SrZn5 (space group P6/mmm, #191) (fixed SrAg5 cell) was studied in DFT (PBEsol), where its resistivity ρ at 300 K equals 33 micro-ohm cm.
Within DFT (PBEsol), CaMgBi2 (space group P4/nmm, #129) is found to have a resistivity ρ at 300 K of 37 micro-ohm cm.
Within DFT (PBEsol), Pt2Ga3 (space group P-3m1) (+1.5% biaxial strain in the (0001) plane, other dimensions held) is found to have a resistivity ρ at 300 K of 18 micro-ohm cm.
In experiments on YIn3 (Pm-3m) at ambient pressure, the resistivity is 8 μΩ cm (single crystal, 295 K, four-wire resistance). AuCu3-type YIn3 (under 8 GPa pressure) was studied in DFT (PBEsol), where its resistivity ρ at 300 K equals 10 micro-ohm cm.
Measurements on unstrained V (Im-3m) find a resistivity of 20 μΩ cm (293 K). Within r2SCAN meta-GGA, bcc V (+1% biaxial (001) strain at constant perpendicular cell length) (remark: doubtful) is found to have a resistivity ρ at 300 K of 32 micro-ohm cm.
Experiment gives VB2 (P6/mmm) at ambient pressure a resistivity of 13 μΩ cm (295 K, handbook value). Within DFT (PBEsol), AlB2-type VB2 (space group P6/mmm) (at 15 GPa) is found to have a resistivity ρ at 300 K of 6 micro-ohm cm.
Within DFT (PBEsol), CaAl2Si2 (space group P-3m1) is found to have a resistivity ρ at 300 K of 38 micro-ohm cm.
HfWC (space group P3m1, #156) was studied in r2SCAN meta-GGA (remark: doubtful), where its resistivity ρ at 300 K equals 90 micro-ohm cm.
Li3In2 (space group R-3m, #166) (shear strain of +3% between the [1-100] and [0001] directions) was studied in DFT (PBEsol), where its resistivity ρ at 300 K equals 12 micro-ohm cm.
In the lab, unstrained Y2C (R-3m) shows a resistivity of 446 μΩ cm (293 K). Within DFT (PBEsol), Y2C (space group R-3m, #166) (+4.5% biaxial (0001) strain at constant perpendicular cell length) is found to have a resistivity ρ at 300 K of 77 micro-ohm cm.
As measured, unstrained MgB2 (P6/mmm) has a resistivity of 9.6 μΩ cm (polycrystal, 300 K). AlB2-type MgB2 (space group P6/mmm, #191) (-1.6% [0001] uniaxial strain) was studied in DFT (PBEsol), where its resistivity ρ at 300 K equals 5 micro-ohm cm.
Within DFT (PBEsol), NaNiCuP2 (space group I-4m2, #119) is found to have a resistivity ρ at 300 K of 13 micro-ohm cm.